DFT results

## carbon diselenide [#64]
r²SCAN+rVV10 results
remark: doubtful: two programs disagree under rev-vdW-DF2
lattice constant c: 8.926 Å

## Al1 Ge1 H1 Sr1 [#156], biaxially strained by +1% in the (10-10) plane
r2SCAN meta-GGA results
lattice constant c: 5.040 Å
density: 3.963 g/cm³
mean distance to the nearest neighbour: 2.119 Å
strain normal to the (10-10) plane: -0.449 %
experiment: unstrained Al1 Ge1 H1 Sr1 (P3m1): c = 4.971 Å (powder diffraction)

## Sb2Se3 [P21/m]
HSE06 hybrid DFT results
remark: doubtful
lattice constant c: 10.88 Å

## As2 Mg2 Sc1 [#164], biaxially strained by -3% in the (10-10) plane
r²SCAN+D3(BJ) results
lattice constant c: 6.412 Å
density: 4.110 g/cm³
mean distance to the nearest neighbour: 2.602 Å
shortest distance from Mg to its first shell of neighbours: 2.548 Å
longest distance from Mg to its first shell of neighbours: 2.658 Å
strain normal to the (10-10) plane: 2.666 %

## niccolite (nickel arsenide), biaxially strained by +1.5% in the (10-10) plane
r2SCAN meta-GGA results
lattice constant c: 5.084 Å
density: 7.771 g/cm³
mean distance to the nearest neighbour: 2.430 Å
shortest distance from As to its first shell of neighbours: 2.430 Å
longest distance from As to its first shell of neighbours: 2.441 Å
strain normal to the (10-10) plane: -1.508 %
experiment: unstrained NiAs (NiAs type, P63/mmc): a = 3.619, c = 5.034 Å (298 K); unstrained NiAs (hexagonal, P63/mmc): density = 7.57 g/cm³

## anti-rutile dititanium nitride, biaxially strained by +2.4% in the (100) plane
r2SCAN meta-GGA results
lattice constant c: 3.095 Å
density: 4.825 g/cm³
mean distance to the nearest neighbour: 2.082 Å
shortest distance from N to its first shell of neighbours: 2.082 Å
longest distance from N to its first shell of neighbours: 2.098 Å
strain normal to the (100) plane: -2.154 %
experiment: unstrained Ti2N (P42/mnm): density = 4.91 g/cm³ (X-ray density); unstrained Ti2N (rutile, P42/mnm): a = 4.945, c = 3.034 Å

## chalcopyrite CuAlSe2 [I-42d], +2% biaxial strain in the (100) plane
r2SCAN meta-GGA results
lattice constant c: 11.27 Å
density: 4.700 g/cm³
mean distance to the nearest neighbour: 2.421 Å
shortest distance from Cu to its first shell of neighbours: 2.434 Å
longest distance from Cu to its first shell of neighbours: 2.435 Å
strain normal to the (100) plane: -2.392 %
experiment: unstrained CuAlSe2 (chalcopyrite, I-42d): a = 5.617, c = 10.92 Å (298 K), density = 4.7 g/cm³

## PtMn [P4/mmm], +1.5% uniaxial strain along [100]
DFT (PBEsol) results
remark: doubtful: the run may have ended in a false, metastable or unconverged electronic or spin state
lattice constant c: 3.663 Å
experiment: unstrained PtMn (P4/mmm): a = 2.83, c = 3.66 Å (diffraction)

## B11 ZrAg
r2SCAN meta-GGA results
lattice constant c: 6.606 Å
experiment: a = 3.471, c = 6.603 Å (B11)

## Au3 Ba2 Ga1 In4 [#115], biaxially strained by -1% in the (100) plane
r2SCAN meta-GGA results
lattice constant c: 11.04 Å
density: 8.876 g/cm³
mean distance to the nearest neighbour: 2.926 Å
shortest distance from In to its first shell of neighbours: 2.725 Å
longest distance from In to its first shell of neighbours: 2.825 Å
strain normal to the (100) plane: 0.949 %

## Cu2 Ga1 Pd1 Sc4 [#166], biaxially strained by +1% in the (11-20) plane
r2SCAN meta-GGA results
lattice constant c: 23.03 Å
density: 5.590 g/cm³
mean distance to the nearest neighbour: 2.820 Å
shortest distance from Cu to its first shell of neighbours: 2.808 Å
longest distance from Cu to its first shell of neighbours: 3.344 Å
strain normal to the (11-20) plane: -0.825 %

## Ga1 Ge1 O3 [#162], uniaxially strained by -1.2% along [11-20]
r2SCAN meta-GGA results
lattice constant c: 5.863 Å
density: 5.111 g/cm³
mean distance to the nearest neighbour: 1.818 Å
shortest distance from O to its first shell of neighbours: 1.781 Å
longest distance from O to its first shell of neighbours: 1.976 Å
mean transverse strain: 0.354 %

## hexagonal PtSn
DFT (PBE) results
lattice constant c: 5.510 Å
experiment: a = 4.111, c = 5.439 Å (NiAs type (B8), X-ray diffraction)

## Bi1 Cu2 La1 O2 Se2 [#99], biaxially strained by +1% in the (100) plane
HSE06 hybrid DFT results
lattice constant c: 9.006 Å
density: 7.660 g/cm³
mean distance to the nearest neighbour: 2.416 Å
shortest distance from O to its first shell of neighbours: 2.296 Å
longest distance from O to its first shell of neighbours: 2.406 Å
strain normal to the (100) plane: -0.642 %

## Hf1 Se3 Zr1 [#148]
r2SCAN meta-GGA results
remark: doubtful
lattice constant c: 19.15 Å

## Cd1 Ge1 Rb2 S4 [#82]
r2SCAN meta-GGA results
remark: doubtful: two programs disagree under PBEsol
lattice constant c: 8.477 Å